First-principles data

| Formula | Space group | Method | Remark | Result | experiment |
|---|---|---|---|---|---|
| AuNiS2 | No. 166 | DFT (r2SCAN) | - | reflectivity at 450 nm 37 %; reflectivity at 550 nm 38 %; reflectivity at 633 nm 35 %; reflectivity at 650 nm 34 % | - |
| In3Ti2Zr4C3 | No. 15 | DFT (r2SCAN) | - | average QTAIM charge of Zr 1.60 e; average QTAIM charge of Ti 1.47 e; average QTAIM charge of In -0.91 e; average QTAIM charge of C -2.20 e | - |
| BaSi2 | P4332 | PET-OMat-S (machine-learned potential) | - | cell volume per atom 25.9 A^3/atom | BaSi2 (P-3m1): volume = 25.20 Å³/atom (diffraction) |
| MgSiN2 | No. 8 | hybrid DFT (HSE06) | doubtful: it includes the strain energy of another functional's geometry | E_f -1.10 eV atom⁻¹ | - |